First-principles data

[r²SCAN+D3(BJ)] AgCd₂InSe₂S₂ in No. 42 (remark: doubtful: it includes the strain energy of another functional's geometry): formation energy from the elements = -0.67 eV per atom
[r²SCAN+U] Ni0.5Fe0.5MoO4 in P2/c, random alloy (remark: The cell didn't keep the structure that is given, since the atoms of one kind of site moved 0.09 Å together, so its values are those of a distorted form): formation energy from the elements = -1.80 eV per atom
[DFT-PBEsol] Ba2VO3 in C2/m: formation energy from the elements = -2.14 eV per atom
[mBEEF] WVS2Se2 in P3m1 (remark: doubtful: it includes the strain energy of another functional's geometry): formation energy from the elements = -0.71 eV per atom
[DFT (r2SCAN)] Y4CNS2 in P2/m: formation energy from the elements = -1.85 eV per atom
[RPA@r²SCAN] Mo2N in P-31m: formation energy from the elements = -0.26 eV per atom; vs lab value: Mo2N (I41/amd): formation enthalpy -69.61 kJ/mol (powder, 298 K, combustion calorimetry)
[r²SCAN+D3(BJ)+SOC] ZrPtZn in No. 63: formation energy from the elements = -0.91 eV per atom
[DFT (r2SCAN)] CoPdPt₆Si₂Ge₂ in No. 1, (2,2) superlattice (remark: doubtful: it includes the strain energy of another functional's geometry): formation energy from the elements = -0.45 eV per atom
[hybrid DFT (HSE06)] Pt₂NiZn in No. 139, ferromagnetic (remark: doubtful: it includes the strain energy of another functional's geometry): formation energy from the elements = -0.56 eV per atom
[DFT (r2SCAN)] Cs₂Rb₃ReO₆ in No. 12: formation energy from the elements = -1.77 eV per atom
[SevenNet-0 (machine-learned potential)] K₂PbZrTe₄ in No. 10: formation energy from the elements = -0.91 eV per atom
[DFT-PBEsol] Hf₂AlN in No. 166: formation energy from the elements = -1.15 eV per atom
[DFT-PBEsol] LaPd5 in F-43m: formation energy from the elements = -0.47 eV per atom
[r²SCAN+U] BaCo₀.₅Cr₀.₅P₂O₇ in No. 2, statistically disordered mixed crystal: formation energy from the elements = -2.69 eV per atom
[DFT (r2SCAN)] MgIr₂Ge in No. 123: formation energy from the elements = -0.37 eV per atom
[r²SCAN+rVV10] RbPa₂SbS₈ in No. 8: formation energy from the elements = -1.33 eV per atom
[rev-vdW-DF2] AgZnGaS3 in Cm: formation energy from the elements = -0.67 eV per atom
[DFT (r2SCAN)] C-type Dy₂O₃: formation energy from the elements = -3.91 eV per atom; vs lab value: formation enthalpy -1863.1 kJ/mol (298 K)
[DFT (r2SCAN)] LiMo₃N₄ in No. 160: formation energy from the elements = -0.67 eV per atom
[PET-MAD-S 1.6 (machine-learned potential)] Al₂Ga₂N₃P in No. 8: formation energy from the elements = -0.80 eV per atom
[PET-OMat-S (machine-learned potential)] SmTi₂AlN in No. 123: formation energy from the elements = -0.76 eV per atom
[r²SCAN+rVV10] CsCu3Ge4Si3S12 in P-43n: formation energy from the elements = -0.64 eV per atom
[DFT (r2SCAN)] Na2Ag(CO3)2 in P21/c: formation energy from the elements = -1.46 eV per atom
[GAM] In₃Ga₂P₂Sb₃ in No. 160: formation energy from the elements = 0.02 eV per atom
[DFT (r2SCAN)] Cs2GeSi in Ibca: formation energy from the elements = -0.22 eV per atom
[DFT (r2SCAN)] VPd12Sn3 in P4/mmm: formation energy from the elements = -0.44 eV per atom
[DFT (r2SCAN)] Mg₄Pd₂PtAu in No. 166: formation energy from the elements = -0.74 eV per atom
[hybrid DFT (HSE06)] Be₃Hg₂SSe₄ in No. 160: formation energy from the elements = -0.57 eV per atom
[hybrid DFT (HSE06)] Si₃F₁₀ in No. 4: formation energy from the elements = -3.14 eV per atom
[r²SCAN+U+rVV10] PbMnZrO5 in Pbam: formation energy from the elements = -2.39 eV per atom
[DFT (r2SCAN)] Nb4GaC2P in P-6m2: formation energy from the elements = -0.75 eV per atom
[DFT (r2SCAN)] Au₂InBS₄ in No. 82: formation energy from the elements = -0.28 eV per atom